Computed values

Fr2AgPuBr6 (Fm-3m) by r2SCAN+U → enthalpy of formation -1.74 eV per atom
CaPdAlGe2 (I-4m2) by r²SCAN → enthalpy of formation -0.62 eV per atom
(LaxBi1−x)2Sn2O7 (x = 0.9) (Fd-3m), random solid solution by r²SCAN (remark: The cell didn't keep the structure that is given, since the atoms of one kind of site moved 0.08 Å together, so its values are those of a distorted form) → enthalpy of formation -2.69 eV per atom
Ba10Ag4Au (R-3m) by r²SCAN → enthalpy of formation -0.20 eV per atom
ZrSn3S4Se4 (P3m1) by SCAN+rVV10 → enthalpy of formation -0.69 eV per atom
Li2PbSiSeS3 (Cm) by r²SCAN → enthalpy of formation -1.05 eV per atom
HgZn3SSe3 (P3m1) by GGA-PBEsol → enthalpy of formation -0.55 eV per atom
K2LaP2S7 (P2_1/c) by r2SCAN+rVV10 → enthalpy of formation -1.25 eV per atom
Mo6N (P-31m) by PET-MAD-S 1.6 (machine-learned potential) → enthalpy of formation 0.08 eV per atom
Rh4Ir (I4/m) by r²SCAN → enthalpy of formation -0.02 eV per atom
InGa3Al4Sb8 (R3m) by LDA → enthalpy of formation -0.16 eV per atom
orthorhombic VIr by vdW-DF-cx (remark: doubtful: it includes the strain energy of another functional's geometry) → enthalpy of formation -0.54 eV per atom
GaF3·3H2O (R3m) by r2SCAN+rVV10 → enthalpy of formation -1.67 eV per atom
TiRhSi (P-62m) by r²SCAN → enthalpy of formation -1.00 eV per atom
Fr2RbAsI6 (Fm-3m) by r2SCAN+rVV10 → enthalpy of formation -1.08 eV per atom
Zr4TiRuN6 (Amm2) by GGA-PBEsol → enthalpy of formation -1.41 eV per atom
AgCuZnSnTe4 (I-4) by r2SCAN+rVV10 → enthalpy of formation -0.24 eV per atom
La2CF2 (P-3m1) by r²SCAN → enthalpy of formation -2.54 eV per atom
alpha-potassium bifluoride (I4/mcm) by r²SCAN → enthalpy of formation -2.44 eV per atom; vs measured: formation enthalpy -927.8 kJ/mol (298.15 K, evaluated thermochemical table)
Ho2FeC4 (Ibam) by r²SCAN → enthalpy of formation -0.38 eV per atom
MnCo2Ga4 (R-3m) by r²SCAN → enthalpy of formation -0.23 eV per atom
Mg2Cd2SSe2Te (Amm2) by GGA-PBEsol → enthalpy of formation -0.82 eV per atom
Pb3Si5 (R3m) by HSE → enthalpy of formation 0.41 eV per atom
MoxNb1−xSe2 (x = 0.75) (R3m), random solid solution by r2SCAN+rVV10 → enthalpy of formation -0.81 eV per atom